Laboratory data

AgBiO3 (ilmenite-type, R-3, hexagonal axes, 30 atoms per cell, 296 K, neutron powder diffraction) by measurement -> unit cell volume 444.2 Å³, or 14.81 Å³ per atom
EuCuSeO (P4/nmm, 8 atoms per cell) by measurement -> unit cell volume 135 Å³, or 16.88 Å³ per atom
Nd2O3 (cubic, Ia-3, Z = 16) by measurement -> unit cell volume 1349 Å³, or 16.87 Å³ per atom
NbCoB2 (Pnma, 16 atoms per cell, diffraction) by measurement -> unit cell volume 155.6 Å³, or 9.72 Å³ per atom
CeIO (P4/nmm, 6 atoms per cell) by measurement -> unit cell volume 153.8 Å³, or 25.63 Å³ per atom
TiC (NaCl type, Fm-3m, Z = 4, 298 K) by measurement -> unit cell volume 81.01 Å³, or 10.13 Å³ per atom
Tm (hcp, P63/mmc, 2 atoms per cell, 298 K) by measurement -> unit cell volume 60.56 Å³, or 30.28 Å³ per atom
CO2 (C2 type, Pa-3, 12 atoms per cell) by measurement -> unit cell volume 178.5 Å³, or 14.87 Å³ per atom